Simulation summary

| Formula | Space group | Theory | Volume [Å³ per atom] | experiment |
|---|---|---|---|---|
| AlIn3Sb2As2 | R3m, rhombohedral | MACE-MPA-0 (machine-learned potential) | 31 | - |
| AuZnKSe2 | Cmme, orthorhombic | MS1 | 27 | - |
| MoZrPaO6 | P-31c, trigonal | r²SCAN+U | 13 | - |
| Ba2ScMg2Bi4 | C2/m | r²SCAN+rVV10 | 32 | - |
| ZnMg3Cd2O6 | P1, triclinic | PBEsol | 13 | - |
| Ti2Pb3O7 | I4/mmm, tetragonal | r2SCAN | 13 | - |
| W2O13P3 | P-1, triclinic | r²SCAN+U | 15 | - |
| Heusler GaVMn2 | Fm-3m, cubic | RPBE | 13 | volume = 14.15 Å³/atom (diffraction) |